{"formula": "tetragonal Mo5Si3", "sg": "I4/mcm", "xc": "vdW-DF2", "cell volume per atom [Å3/atom]": 15.2, "observed": "volume = 14.17 Å³/atom (diffraction)"}
{"formula": "Nb3SeI6Br", "sg": "P3m1", "xc": "r²SCAN+rVV10", "E_hull [meV/atom]": 18, "crystal binding energy relative to isolated atoms [eV/atom]": 3.80, "ρ_calc [g/cm^3]": 5.91, "formation energy with SOC [eV/atom]": -0.771}